Simulation summary

* tetragonal BeGeN₂ [I4̄2d]: HSE06 computed smallest direct gap 4.53 eV, ρ_calc 4.98 g/cm^3, decomposition energy (negative if stable) 8 meV/atom; vs experiment: BeGeN2 (Pmc21): band gap = 4.9 eV (powder, diffuse reflectance)
* tetragonal Cs₂Hg₆S₇ [P4₂nm]: DD-r²SCANH with spin-orbit coupling minimum direct energy gap less the fundamental gap with the dielectric-dependent hybrid DD-r²SCANH 0.00 eV